DFT results

Zn2ZrN2 (zinc zirconium nitride) (P-3m1); PBEsol (remark: without LO-TO splitting); top zone-centre optical mode 512 1/cm
intermetallic HfPtPdAu (I-4m2), lattice fixed to that of HfPtPdCu; r2SCAN (remark: without LO-TO splitting); top zone-centre optical mode 198 1/cm
intermetallic YNiAl2 (Cmcm); r2SCAN (remark: without LO-TO splitting); top zone-centre optical mode 368 1/cm
ScTi2B6 (scandium titanium boride) (P6/mmm); HSE06 (remark: without LO-TO splitting); top zone-centre optical mode 915 1/cm
ZrTi2S (zirconium titanium sulfide) (Cmcm); PBEsol (remark: without LO-TO splitting); top zone-centre optical mode 362 1/cm
Ag2WO4 (silver tungsten oxide) (Pnn2); PBE (remark: without LO-TO splitting); top zone-centre optical mode 856 1/cm [measured: Ag2WO4 (Fd-3m): highest zone-centre phonon = 912 cm⁻¹ (powder, micro-Raman)]
φ-AgIn2; BEEF-vdW (remark: without LO-TO splitting); top zone-centre optical mode 141 1/cm
MgZnSSe (P-4m2), +3% biaxial strain parallel to (001), zero out-of-plane strain; PBEsol (remark: without LO-TO splitting); top zone-centre optical mode 349 1/cm
monoclinic ZrO2, under uniaxial strain of -2.4% in the [010] direction; r2SCAN (remark: without LO-TO splitting); top zone-centre optical mode 761 1/cm [measured: unstrained ZrO2 (monoclinic, P21/c): highest zone-centre phonon = 757 cm⁻¹ (highest Raman-active mode, Raman spectroscopy)]
Ni6In5Sn (R32), +2.25% shear strain between [0001] and [1-100]; r2SCAN (remark: without LO-TO splitting); top zone-centre optical mode 228 1/cm
orthorhombic BaSi2, ε = -3% along [010], all other strain components zero; r2SCAN (remark: without LO-TO splitting); top zone-centre optical mode 512 1/cm [measured: BaSi2 (orthorhombic, Pnma): highest zone-centre phonon = 486 cm⁻¹ (film, Raman microscopy)]
Mn2Fe3Pt5 (P4/mmm); r2SCAN (remark: not the ground state; without LO-TO splitting); top zone-centre optical mode 261 1/cm
intermetallic MgYAg2 (Fm-3m); PBEsol (remark: without LO-TO splitting); top zone-centre optical mode 209 1/cm
Cs3Ho2Br9 (R-3c); r²SCAN+rVV10 (remark: without LO-TO splitting); top zone-centre optical mode 198 1/cm
CsKAgSb (cesium potassium silver antimonide) (P2_1/m); BEEF-vdW (remark: without LO-TO splitting); top zone-centre optical mode 170 1/cm
Cu2SnTe3 (copper tin telluride) (Imm2); SevenNet-0 (machine-learned potential) (remark: without LO-TO splitting); top zone-centre optical mode 167 1/cm
MgWS4 (magnesium tungsten sulfide) (P2/c); r2SCAN (remark: without LO-TO splitting); top zone-centre optical mode 456 1/cm
Ba2TlInBr5Cl (P1), on the lattice of Sr2TlInBr5Cl; PBEsol (remark: without LO-TO splitting); top zone-centre optical mode 198 1/cm
Rb3TaSe2Po2 (Fmm2); r2SCAN (remark: without LO-TO splitting); top zone-centre optical mode 282 1/cm
Cs2TiSe3 (cesium titanium selenide) (Cmcm), biaxial ε∥ = +2%, (010) plane; HSE06 (remark: without LO-TO splitting); top zone-centre optical mode 363 1/cm
intermetallic HfCu3 (Pm-3m), lattice fixed to that of VCu3; SevenNet-0 (machine-learned potential) (remark: without LO-TO splitting); top zone-centre optical mode 272 1/cm
phenacite-type Ge3N4, biaxial ε∥ = -2%, (10-10) plane; PBEsol (remark: without LO-TO splitting); top zone-centre optical mode 920 1/cm [measured: unstrained Ge3N4 (Fd-3m): highest zone-centre phonon = 856 cm⁻¹ (powder, Raman spectroscopy)]
Bi12CoO20 (I23); r²SCAN+U (remark: without LO-TO splitting); top zone-centre optical mode 647 1/cm
Ag2CdSiS2Se2 (C2); PET-OMat-S (machine-learned potential) (remark: without LO-TO splitting); top zone-centre optical mode 467 1/cm
ZnHg7SSe7 (P3m1); PBEsol (remark: without LO-TO splitting); top zone-centre optical mode 255 1/cm
CsZnSb (cesium zinc antimonide) (P-6m2); PBEsol (remark: without LO-TO splitting); top zone-centre optical mode 200 1/cm
Ba2UZnO6 (barium uranium zinc oxide) (Fm-3m), biaxial ε∥ = +3%, (001) plane; PBEsol (remark: without LO-TO splitting); top zone-centre optical mode 729 1/cm [measured: unstrained Ba2UZnO6 (Fm-3m): highest zone-centre phonon = 762 cm⁻¹ (powder, Raman)]
LaNi2P2 (lanthanum nickel phosphide) (I4/mmm); r2SCAN (remark: without LO-TO splitting); top zone-centre optical mode 326 1/cm
Cs2TlFeO4 (cesium thallium iron oxide) (I-4); r²SCAN+U (remark: has imaginary modes; without LO-TO splitting); top zone-centre optical mode 647 1/cm
Cu3GeO4 (Pmn2_1); PBEsol+U (remark: without LO-TO splitting); top zone-centre optical mode 733 1/cm
ordered GeS1.5Se0.5 (Pm), biaxial ε∥ = -2%, (100) plane; r²SCAN+rVV10 (remark: without LO-TO splitting); top zone-centre optical mode 396 1/cm
RuRhPbO6 (ruthenium rhodium lead oxide) (P312), under 8 GPa pressure; PBEsol (remark: doubtful; without LO-TO splitting); top zone-centre optical mode 629 1/cm